DFT results

rock-salt ThN (Fm-3m) by DFT (LDA) => atomic volume 16.6 Å³ per atom; vs experimental value: volume = 17.07 Å³/atom (diffraction)